When 2H-tungsten(IV) selenide (P63/mmc, no. 194) is calculated with r2SCAN+rVV10, the hull distance is 0.0 meV atom⁻¹, the cohesive energy Ec is 5.21 eV atom⁻¹, the mass density is 9.15 g/cc and the formation energy with SOC is -0.590 eV atom⁻¹. When it is measured, the cohesive energy is 5.13 eV per atom (heats of formation), the density is 9.2 g/cm³ (hexagonal, 298 K) and the formation enthalpy is -0.6402 eV/atom (298 K).